sylvanite AgAuTe₄ by r²SCAN+rVV10 => volume 28 Å³/atom [lab value: volume = 27.76 Å³/atom (diffraction)]
Cd₂Mg₂SSe₃ (space group P3m1) by GGA-PBEsol => B0 52 GPa